Experimental results

According to lab measurements, CeNi5 (P6/mmm, 6 atoms per cell, diffraction) has a volume of the conventional unit cell of 81.74 Å³.

In the laboratory, Rb2NbF6 (P-3m1, Z = 1, 293 K, diffraction) shows a volume of the conventional unit cell of 153.2 Å³.

In the laboratory, H6C2N4O (P21/c, Z = 4, diffraction) shows a volume of the conventional unit cell of 477.6 Å³.

According to lab measurements, Na2BeSi4H8O14 (P212121, 116 atoms per cell, 293 K, diffraction) has a volume of the conventional unit cell of 1181 Å³.

According to lab measurements, CdF2 (Fm-3m, 12 atoms per cell) has a volume of the conventional unit cell of 156.4 Å³.

In the laboratory, Tl (hexagonal, P63/mmc, 2 atoms per cell) shows a volume of the conventional unit cell of 57.16 Å³.

According to lab measurements, Pt (fcc, Fm-3m, 4 atoms per cell) has a volume of the conventional unit cell of 60.24 Å³.

According to lab measurements, LaFeAsO (P4/nmm, Z = 2) has a volume of the conventional unit cell of 142.7 Å³.

According to lab measurements, TiC (Fm-3m, Z = 4, 298 K) has a volume of the conventional unit cell of 80.49 Å³.

In the laboratory, SrSm2Al2O7 (alloy, I4/mmm, 24 atoms per cell, X-ray Rietveld refinement) shows a volume of the conventional unit cell of 274.4 Å³.

In the laboratory, MnSb (B8_1, P63/mmc, 4 atoms per cell) shows a volume of the conventional unit cell of 85.47 Å³.

In the laboratory, Cs6Ho21S34Cl (C2/m, 124 atoms per cell, 293 K, diffraction) shows a volume of the conventional unit cell of 3385 Å³.

According to lab measurements, RePbClO4 (Pmn21, Z = 2, 173 K, diffraction) has a volume of the conventional unit cell of 239.4 Å³.

According to lab measurements, Mn (α, A12, I-43m, 58 atoms per cell, 293 K) has a volume of the conventional unit cell of 707.8 Å³.

In the laboratory, PrTe2Se (Cmcm, 16 atoms per cell, diffraction) shows a volume of the conventional unit cell of 455.8 Å³.

According to lab measurements, Ba17Ho16Zn8Pt4O57 (I4/m, 204 atoms per cell, diffraction) has a volume of the conventional unit cell of 2985 Å³.

According to lab measurements, IrO2 (P42/mnm, Z = 2, diffraction) has a volume of the conventional unit cell of 64.11 Å³.

According to lab measurements, PuSi2Au2 (I4/mmm, Z = 2, diffraction) has a volume of the conventional unit cell of 184.2 Å³.

In the laboratory, V3Ni (A15, Pm-3n, 8 atoms per cell) shows a volume of the conventional unit cell of 104.4 Å³.

In the laboratory, Hf3Te2 (I4/mmm, 10 atoms per cell, cell quoted from ICSD entry 75936) shows a volume of the conventional unit cell of 242.9 Å³.

According to lab measurements, EuFBr (matlockite type (PbFCl), P4/nmm, Z = 2, single crystal, single-crystal X-ray diffraction) has a volume of the conventional unit cell of 129.8 Å³.

According to lab measurements, Ca(BeN)2 (I4/mcm, Z = 4, diffraction) has a volume of the conventional unit cell of 212.8 Å³.

According to lab measurements, CaF2 (Fm-3m, 12 atoms per cell, diffraction) has a volume of the conventional unit cell of 163 Å³.

In the laboratory, NbClF8 (Pcca, Z = 4, diffraction) shows a volume of the conventional unit cell of 607.1 Å³.

In the laboratory, NaZnP3O9 (I-43d, 224 atoms per cell, diffraction) shows a volume of the conventional unit cell of 3099 Å³.

According to lab measurements, C9H6O7Sr (P-1, 46 atoms per cell, 200 K, diffraction) has a volume of the conventional unit cell of 488.2 Å³.

According to lab measurements, Na2MoO4 (spinel, Fd-3m, Z = 8) has a volume of the conventional unit cell of 758.6 Å³.

According to lab measurements, ErSb (Fm-3m, 8 atoms per cell, diffraction) has a volume of the conventional unit cell of 227.7 Å³.

According to lab measurements, AgGaS2 (chalcopyrite, I-42d, 16 atoms per cell) has a volume of the conventional unit cell of 340.2 Å³.

In the laboratory, Gd2Mo3O12 (HT-form, tetragonal, P-421m, 34 atoms per cell) shows a volume of the conventional unit cell of 583.2 Å³.

In the laboratory, CoFe2O4 (spinel, Fd-3m, Z = 8) shows a volume of the conventional unit cell of 583.2 Å³.

In the laboratory, Hf6Al2Pt (P-62m, Z = 1, polycrystal, X-ray powder diffraction) shows a volume of the conventional unit cell of 181 Å³.